{"compound": "MgNi3", "space_group": "P-4m2", "method": "r2SCAN", "lattice constant a [Å]": 4.694, "lattice constant c [Å]": 6.659}
{"compound": "rutile SnO2", "space_group": "P42/mnm", "system": "Pd substituting for Sn, 6.25% Pd", "method": "HSE06", "lattice constant a [Å]": 4.740, "lattice constant c [Å]": 3.182, "mean distance from the doped site to its 6 nearest neighbours [Å]": 1.998, "change in volume per atom [%]": -0.816}
{"compound": "YScCu₂Ga₂", "space_group": "P3̄m1, no. 164", "system": "aluminum replacing gallium, 1 out of 12", "method": "r2SCAN", "lattice constant a [Å]": 4.262, "lattice constant c [Å]": 6.800, "mean distance from the doped site to its 3 nearest neighbours [Å]": 2.451, "change in volume per atom [%]": 0.251}
{"compound": "H₆AlO₄Br", "space_group": "C2/c, no. 15", "system": "sulfur replacing bromine, 1 out of 4", "method": "HSE06", "lattice constant a [Å]": 9.038, "lattice constant b [Å]": 13.37, "lattice constant c [Å]": 5.185, "mean distance from the doped site to its 6 nearest neighbours [Å]": 2.390, "change in volume per atom [%]": -1.367}
{"compound": "ZnV2O2F8", "space_group": "C2/m", "system": "at 1 GPa", "method": "rev-vdW-DF2", "lattice constant a [Å]": 8.368, "lattice constant c [Å]": 7.231, "density [g/cm³]": 3.268, "mean distance to the nearest neighbour [Å]": 1.773, "mean distance from the Zn site to its 6 nearest neighbours [Å]": 2.030}
{"compound": "MgScSnN3", "space_group": "Cc", "system": "P substituting for N (next to 1 Mg, 2 Sc and 1 Sn), 1 in 24", "method": "HSE06", "lattice constant a [Å]": 10.55, "lattice constant b [Å]": 6.049, "lattice constant c [Å]": 5.382, "mean distance from the doped site to its 4 nearest neighbours [Å]": 2.453, "change in volume per atom [%]": 2.149}
{"compound": "Sr₂(VO)₃(SeO₃)₅", "space_group": "Pnma, no. 62", "method": "BLYP", "lattice constant a [Å]": 17.651, "lattice constant b [Å]": 10.916, "lattice constant c [Å]": 9.310, "measured": "a = 16.921, b = 10.644, c = 9.059 Å (293 K, diffraction, on the paper's own axes)"}
{"compound": "C₆H₆N₄O₂", "space_group": "P1̄, no. 2", "method": "r2SCAN+D3(BJ)", "lattice constant a [Å]": 4.994, "lattice constant b [Å]": 7.024, "lattice constant c [Å]": 9.920, "density [g/cm³]": 1.707, "mean distance to the nearest neighbour [Å]": 1.151, "shortest distance from N to its first shell of neighbours [Å]": 1.013, "measured": "a = 5.025, b = 7.098, c = 10.12 Å (single crystal, 153 K, single-crystal diffraction, on the paper's own axes)"}
{"compound": "RuCoNi₂", "space_group": "Imm2, no. 44", "system": "[001] axis strained uniaxially by -1.5%", "method": "PBEsol", "lattice constant a [Å]": 2.532, "lattice constant b [Å]": 8.187, "lattice constant c [Å]": 4.315, "density [g/cm³]": 10.30, "mean distance to the nearest neighbour [Å]": 2.489, "shortest distance from Co to its first shell of neighbours [Å]": 2.484}
{"compound": "AlO(OH)", "space_group": "Pmn21", "method": "HSE06", "lattice constant a [Å]": 2.829, "lattice constant b [Å]": 4.230, "lattice constant c [Å]": 4.715, "measured": "a = 2.83 Å (single crystal, 295 K, single-crystal X-ray diffraction, on the paper's own axes)"}
{"compound": "Ti₃Ni₄Ge₂Si₂", "space_group": "Immm, no. 71", "system": "-2% (001) biaxial strain", "method": "r2SCAN", "lattice constant a [Å]": 3.656, "lattice constant b [Å]": 6.207, "lattice constant c [Å]": 12.45, "density [g/cm³]": 6.819, "mean distance to the nearest neighbour [Å]": 2.376, "shortest distance from Si to its first shell of neighbours [Å]": 2.253}
{"compound": "ordered RbPt₂Se₀.₅S₂.₅", "space_group": "Cm, no. 8", "method": "HSE06", "lattice constant a [Å]": 12.43, "lattice constant b [Å]": 7.092, "lattice constant c [Å]": 8.102, "density [g/cm³]": 6.570, "mean distance to the nearest neighbour [Å]": 2.534, "β of the conventional cell [°]": 122.6}
{"compound": "SrPbFeNbO6", "space_group": "F-43m", "method": "r2SCAN", "remark": "not the ground state", "lattice constant a [Å]": 7.977, "density [g/cm³]": 7.060, "mean distance to the nearest neighbour [Å]": 2.151}
{"compound": "SrAu2SnSe4", "space_group": "I222", "system": "at 4 GPa", "method": "r2SCAN", "lattice constant a [Å]": 6.756, "lattice constant b [Å]": 7.628, "lattice constant c [Å]": 7.959, "density [g/cm³]": 7.417, "mean distance to the nearest neighbour [Å]": 2.538, "shortest distance from Sr to its first shell of neighbours [Å]": 3.133}
{"compound": "Ti2CuHg", "space_group": "P4/mmm", "method": "r2SCAN", "lattice constant a [Å]": 2.800, "lattice constant c [Å]": 4.107, "density [g/cm³]": 9.279, "mean distance to the nearest neighbour [Å]": 2.800, "mean distance from Hg to its 12 nearest neighbours [Å]": 2.835, "mean distance from Cu to its 12 nearest neighbours [Å]": 2.835}
{"compound": "Ge4S2SeTe", "space_group": "Cm", "system": "at 0.5 GPa", "method": "PBEsol", "lattice constant a [Å]": 6.973, "lattice constant b [Å]": 3.906, "lattice constant c [Å]": 12.90, "density [g/cm³]": 5.409, "mean distance to the nearest neighbour [Å]": 2.580, "shortest distance from S to its first shell of neighbours [Å]": 2.498}
{"compound": "Gd4GaSbS9", "space_group": "Aea2", "method": "r2SCAN+D4", "lattice constant a [Å]": 13.555, "lattice constant b [Å]": 13.914, "lattice constant c [Å]": 14.134, "measured": "a = 13.573, b = 13.896, c = 14.098 Å (293 K, diffraction, on the paper's own axes)"}
{"compound": "Zr₃PdNi₃P₄", "space_group": "Pm, no. 6", "method": "r2SCAN", "lattice constant a [Å]": 6.376, "lattice constant b [Å]": 3.744, "lattice constant c [Å]": 7.025, "density [g/cm³]": 6.740, "mean distance to the nearest neighbour [Å]": 2.398, "β of the conventional cell [°]": 92.34}
{"compound": "OsGaAl", "space_group": "I4mm", "method": "r2SCAN", "lattice constant a [Å]": 3.180, "lattice constant c [Å]": 8.224, "density [g/cm³]": 11.46, "mean distance to the nearest neighbour [Å]": 2.618}
{"compound": "PdNi₂Ge₂Si", "space_group": "P4mm, no. 99", "method": "r2SCAN", "lattice constant a [Å]": 3.847, "lattice constant c [Å]": 5.644, "density [g/cm³]": 7.894, "mean distance to the nearest neighbour [Å]": 2.378, "mean distance from Pd to its 9 nearest neighbours [Å]": 2.650}
{"compound": "CaB₄O₇", "space_group": "P2₁/c, no. 14", "method": "LDA", "lattice constant a [Å]": 7.686, "lattice constant b [Å]": 9.770, "lattice constant c [Å]": 14.222, "cell angle β [degrees]": 121.72}
{"compound": "GaAl₂PSb₂", "space_group": "P1, no. 1", "method": "r2SCAN", "lattice constant a [Å]": 4.193, "lattice constant b [Å]": 7.271, "lattice constant c [Å]": 11.09}
{"compound": "C₆H₂F₄O₂", "space_group": "P2₁/c, no. 14", "system": "at 2 GPa", "method": "HSE06+D3", "lattice constant a [Å]": 6.376, "lattice constant b [Å]": 4.534, "lattice constant c [Å]": 9.795, "density [g/cm³]": 2.239, "mean distance to the nearest neighbour [Å]": 1.239, "shortest distance from C to its first shell of neighbours [Å]": 1.338}
{"compound": "Y₂FeC", "space_group": "Immm, no. 71", "system": "nonmagnetic calculation", "method": "PBEsol", "lattice constant a [Å]": 3.484, "lattice constant b [Å]": 3.637, "density [g/cm³]": 5.060, "mean distance to the nearest neighbour [Å]": 2.106}
{"compound": "Ta4GaP", "space_group": "P4/mcc", "system": "Al substituting for Ga, 1 in 4", "method": "r2SCAN", "lattice constant a [Å]": 6.148, "lattice constant c [Å]": 5.125, "mean distance from the doped site to its 10 nearest neighbours [Å]": 2.684, "change in volume per atom [%]": 0.219}
{"compound": "LuCo₂Ge₂", "space_group": "I4/mmm, no. 139", "system": "[001] axis strained uniaxially by -3%", "method": "r2SCAN", "lattice constant a [Å]": 3.916, "lattice constant c [Å]": 9.695, "density [g/cm³]": 9.785, "mean distance to the nearest neighbour [Å]": 2.441, "shortest distance from Ge to its first shell of neighbours [Å]": 2.294, "longest distance from Ge to its first shell of neighbours [Å]": 2.458}
{"compound": "Pt9AgCu2", "space_group": "P4/mmm", "system": "Pb substituting for Ag, 1 in 4", "method": "r2SCAN", "lattice constant a [Å]": 3.910, "lattice constant c [Å]": 11.74, "mean distance from the doped site to its 12 nearest neighbours [Å]": 2.846, "change in volume per atom [%]": 0.859}
{"compound": "HfMnPd₆", "space_group": "P6₃/mmc, no. 194", "system": "chromium replacing manganese, 16.7% Cr doping", "method": "PBEsol", "lattice constant a [Å]": 5.539, "lattice constant c [Å]": 8.993, "mean distance from the doped site to its 12 nearest neighbours [Å]": 2.753, "change in volume per atom [%]": -0.087}
{"compound": "Magnéli phase Ti₉O₁₇", "system": "-2% (010) biaxial strain", "method": "r2SCAN", "lattice constant a [Å]": 5.406, "lattice constant b [Å]": 7.188, "lattice constant c [Å]": 14.44, "density [g/cm³]": 4.393, "mean distance to the nearest neighbour [Å]": 1.898, "shortest distance from O to its first shell of neighbours [Å]": 1.821, "measured": "Ti9O17 (P-1): a = 5.524 Å (X-ray diffraction, on the paper's own axes)"}
{"compound": "Pt₂Pd", "space_group": "I4/mmm, no. 139", "method": "r2SCAN", "lattice constant a [Å]": 2.781, "lattice constant c [Å]": 11.74, "density [g/cm³]": 18.16, "mean distance to the nearest neighbour [Å]": 2.769}
{"compound": "Co₃NiCu₂", "space_group": "Amm2, no. 38", "method": "PBEsol", "lattice constant a [Å]": 3.513, "lattice constant b [Å]": 3.504, "lattice constant c [Å]": 10.46, "density [g/cm³]": 9.347, "mean distance to the nearest neighbour [Å]": 2.436}
{"compound": "Bi2Sb4SeTe8", "space_group": "Cm", "method": "HSE06+D3", "lattice constant a [Å]": 22.23, "lattice constant b [Å]": 4.275, "lattice constant c [Å]": 11.39, "density [g/cm³]": 6.837, "mean distance to the nearest neighbour [Å]": 2.973, "β of the conventional cell [°]": 115.9}